Calculated properties

When tetragonal CsRbTe [P4/nmm] is calculated with r2SCAN meta-GGA, the cell parameter a is 6.186 Å, the unit cell dimension c is 8.767 Å, the theoretical density is 3.425 g cm⁻³, the average nearest-neighbor distance ⟨dNN⟩ is 3.769 Å and the minimum pair distance r_min around Rb sites is 3.722 Å. We ran HSE06 hybrid DFT on cubic dinickel orthosilicate [Fd-3m] (under 5 GPa pressure) and found that its cell parameter a is 7.991 Å, its theoretical density is 5.452 g cm⁻³, its average nearest-neighbor distance ⟨dNN⟩ is 1.761 Å, its shortest O nearest-neighbour distance is 1.647 Å, its largest O–ligand distance in the first coordination shell is 1.647 Å and its ΔV/V is -2.106 %. Measurements on Ni2SiO4 (spinel, Fd-3m) at ambient pressure find a = 8.044 Å (single crystal, single-crystal X-ray diffraction). Measurements on Ni2SiO4 (γ (spinel), Fd-3m) at ambient pressure find a density of 5.348 g/cm³ (296 K, X-ray diffraction). We ran r2SCAN meta-GGA on orthorhombic KNaPdS2 [Cmc2_1] and found that its cell parameter a is 3.610 Å, its b-axis length is 11.09 Å, its unit cell dimension c is 11.15 Å, its theoretical density is 3.460 g cm⁻³, its average nearest-neighbor distance ⟨dNN⟩ is 2.627 Å and its average bond length from Pd to its 4 closest atoms is 2.377 Å. We ran r2SCAN meta-GGA on monoclinic CdHg5Se2Te4 [Cm] (under 1 GPa pressure) and found that its cell parameter a is 14.99 Å, its b-axis length is 4.531 Å, its unit cell dimension c is 12.74 Å, its theoretical density is 7.562 g cm⁻³, its average nearest-neighbor distance ⟨dNN⟩ is 2.725 Å and its shortest Se nearest-neighbour distance is 2.649 Å. When cobalt at the nickel position in tetragonal La2Ni2Ga [P4/mbm] (1 out of 12) is calculated with r2SCAN meta-GGA, the cell parameter a is 7.348 Å, the unit cell dimension c is 3.908 Å, the average nearest-neighbor distance at the 9-coordinate dopant site is 2.849 Å and the relative change in mean atomic volume is -0.135 %. When sodium at the tantalum position in M-type gadolinium orthotantalate [C2/c] (1 out of 4) is calculated with DFT (PBEsol), the cell parameter a is 7.309 Å, the b-axis length is 11.04 Å, the unit cell dimension c is 5.250 Å, the average nearest-neighbor distance at the 4-coordinate dopant site is 2.359 Å and the relative change in mean atomic volume is 1.289 %. We ran r2SCAN meta-GGA on nickel at the copper position in tetragonal Rh3Cu [I4/mmm] (1 out of 8) and found that its cell parameter a is 3.744 Å, its unit cell dimension c is 7.539 Å, its average nearest-neighbor distance at the 12-coordinate dopant site is 2.642 Å and its relative change in mean atomic volume is -0.230 %. We ran r2SCAN meta-GGA on PtCu3 [Pm-3m] and found that its cell parameter a is 3.687 Å, its theoretical density is 12.78 g cm⁻³, its average nearest-neighbor distance ⟨dNN⟩ is 2.607 Å and its average bond length from Pt to its 12 closest atoms is 2.607 Å. Measurements on it find a = 3.682 Å (ordered Cu3Au type). When palladium at the copper position (next to 6 Al and 6 Cu) in rhombohedral Ag2Cu2Al3 [R3m] (1 out of 8) is calculated with r2SCAN meta-GGA, the cell parameter a is 2.837 Å, the unit cell dimension c is 45.17 Å, the average nearest-neighbor distance at the 12-coordinate dopant site is 2.719 Å and the relative change in mean atomic volume is 0.423 %. When Sr2Zn2Sb2O [P63/mmc] is calculated with r2SCAN meta-GGA, the cell parameter a is 4.458 Å and the unit cell dimension c is 19.67 Å. When niobium at the antimony position in rhombohedral SnSb2Te4 [R-3m] (1 out of 8) is calculated with r2SCAN+rVV10, the cell parameter a is 4.327 Å, the unit cell dimension c is 41.59 Å, the average nearest-neighbor distance at the 6-coordinate dopant site is 2.894 Å and the relative change in mean atomic volume is -1.454 %. When trigonal Ge3Ga3Sb3SeS2 [P31m] is calculated with r2SCAN+D3(BJ), the cell parameter a is 6.763 Å, the unit cell dimension c is 7.969 Å, the theoretical density is 4.922 g cm⁻³, the average nearest-neighbor distance ⟨dNN⟩ is 2.465 Å, the shortest Sb nearest-neighbour distance is 2.593 Å and the largest Sb–ligand distance in the first coordination shell is 2.596 Å. When orthorhombic Mg3CdF8 [Cmmm] (biaxially strained by +1.5% in the (100) plane) is calculated with DFT (PBEsol), the cell parameter a is 6.634 Å, the b-axis length is 6.871 Å, the unit cell dimension c is 6.445 Å, the theoretical density is 3.814 g cm⁻³, the average nearest-neighbor distance ⟨dNN⟩ is 2.021 Å and the shortest Mg nearest-neighbour distance is 1.967 Å. We ran r2SCAN meta-GGA on LuRu3B2 [P6/mmm] and found that its cell parameter a is 5.440 Å, its unit cell dimension c is 3.007 Å, its theoretical density is 10.77 g cm⁻³ and its average nearest-neighbor distance ⟨dNN⟩ is 2.313 Å. Experiment gives LuRu3B2 (P6/mmm) a = 5.448, c = 3.014 Å (powder X-ray diffraction). We ran optB86b-vdW on A15 triniobium aluminide [Pm-3n] and found that its cell parameter a is 5.167 Å. Experimentally, it has a = 5.187 Å (Cr3Si type). When AuAsO3 [C2/m] is calculated with r2SCAN meta-GGA, the cell parameter a is 4.977 Å, the b-axis length is 8.406 Å and the unit cell dimension c is 6.327 Å.